Benchmark for fluorite CdF2 (Fm-3m)

### Grüneisen parameter at 300 K
| source | value | notes |
|---|---|---|
| r2SCAN meta-GGA | 1.938 | calculated |
| DFT-LDA | 1.956 | calculated |
| PET-OMAD-S (machine-learned potential) | 2.007 | calculated |
| DFT (PBEsol) | 2.104 | calculated |
| experiment | 2.447 | fluorite, 295 K |
| experiment | 2.45 | - |
| experiment | 2.446 | fluorite, 295 K |

### Bulk modulus
| source | value | notes |
|---|---|---|
| DFT (PBEsol) | 109.6 GPa | calculated |
| revPBE | 82.2 GPa | calculated |
| vdW-DF-cx | 104 GPa | calculated |
| BLYP | 88.9 GPa | calculated |
| vdW-DF3-opt2 | 105 GPa | calculated |
| DFT-LDA | 127 GPa | calculated |
| OFR2 | 112 GPa | calculated |
| PET-OMAD, Reuss's bound at 300 K, on a structure that the potential relaxed and DFT didn't | 100 GPa | calculated |
| PBE0 | 105 GPa | calculated |
| revPBE+D3 | 92 GPa | calculated |
| r2SCAN+D3 | 116 GPa | calculated |
| r2SCAN meta-GGA | 113 GPa | calculated |
| MACE-MPA-0 (machine-learned potential) | 87.28 GPa | calculated |
| HSE06 hybrid DFT | 104 GPa | calculated |
| experiment | 105.4 GPa | fluorite, 295 K, adiabatic, ultrasonic pulse |
| experiment | 100.56 GPa | fluorite, 295 K, isothermal, ultrasonic pulse |
| experiment | 100.53 GPa | fluorite, 295 K, isothermal, ultrasonic pulse |

### Entropy at 300 K
| source | value | notes |
|---|---|---|
| DFT (PBEsol) | 83.37 J/(K mol CdF2) | calculated |
| PET-OMAD-S (machine-learned potential) | 84.81 J/(K mol CdF2) | calculated |
| r2SCAN meta-GGA | 79.98 J/(K mol CdF2) | calculated |
| DFT-LDA | 78.81 J/(K mol CdF2) | calculated |
| experiment | 77.4 J/(mol K) | standard entropy, single crystal, 298 K |

### Transverse speed of sound
| source | value | notes |
|---|---|---|
| vdW-DF2 | 2.13 km/s | calculated |
| DFT (PBE) | 2.09 km/s | calculated |
| MACE-MPA-0 (machine-learned potential) | 1.962 km/s | calculated |
| r2SCAN meta-GGA | 2.33 km/s | calculated |
| PET-OMAD-S (machine-learned potential) | 2.111 km/s | calculated |
| rev-vdW-DF2 | 2.18 km/s | calculated |
| PBE+D3 | 2.16 km/s | calculated |
| r2SCAN+rVV10 | 2.35 km/s | calculated |
| DFT (PBEsol) | 2.231 km/s | calculated |
| DFT-LDA | 2.319 km/s | calculated |
| RPBE | 1.9 km/s | calculated |
| SCAN | 2.37 km/s | calculated |
| vdW-DF3-opt2 | 2.2 km/s | calculated |
| r2SCAN+D4 | 2.34 km/s | calculated |
| experiment | 2.274 km/s | fluorite, 295 K, Hill average of single-crystal constants, ultrasonic pulse |
| experiment | 2.26 km/s | fluorite, 295 K, Hill average of single-crystal constants, ultrasonic pulse |

### Highest zone-center phonon (calculated without LO-TO splitting)
| source | value | notes |
|---|---|---|
| DFT (PBEsol) | 302.5 cm⁻¹ | calculated |
| DFT (PBE) | 285.2 cm⁻¹ | calculated |
| DFT-LDA | 321.3 cm⁻¹ | calculated |
| revPBE | 272 cm⁻¹ | calculated |
| PET-OMat-S (machine-learned potential) | 284.6 cm⁻¹ | calculated |
| HSE06 hybrid DFT | 300 cm⁻¹ | calculated |
| B3LYP | 295 cm⁻¹ | calculated |
| MS2 | 307 cm⁻¹ | calculated |
| revPBE+D3 | 292 cm⁻¹ | calculated |
| r2SCAN meta-GGA | 313 cm⁻¹ | calculated |
| vdW-DF2 | 286 cm⁻¹ | calculated |
| PBE0 | 302 cm⁻¹ | calculated |
| r2SCAN+D3 | 318 cm⁻¹ | calculated |
| optB88-vdW | 301 cm⁻¹ | calculated |
| experiment | 315 cm⁻¹ | 300 K, Raman scattering |

### Poisson's ratio
| source | value | notes |
|---|---|---|
| r2SCAN meta-GGA | 0.361 | calculated |
| PBE0 | 0.364 | calculated |
| HSE06 hybrid DFT | 0.364 | calculated |
| DFT (PBEsol) | 0.368 | calculated |
| SevenNet-0 (machine-learned potential) | 0.397 | calculated |
| MS2 | 0.364 | calculated |
| SCAN | 0.357 | calculated |
| optB88-vdW | 0.369 | calculated |
| DFT-LDA | 0.371 | calculated |
| optB86b-vdW | 0.369 | calculated |
| DFT (PBE) | 0.368 | calculated |
| vdW-DF2 | 0.368 | calculated |
| LAK | 0.352 | calculated |
| BLYP | 0.372 | calculated |
| experiment | 0.36 | fluorite, 295 K, Hill average of single-crystal constants, ultrasonic pulse |
| experiment | 0.358 | fluorite, 295 K, Hill average of single-crystal constants, ultrasonic pulse |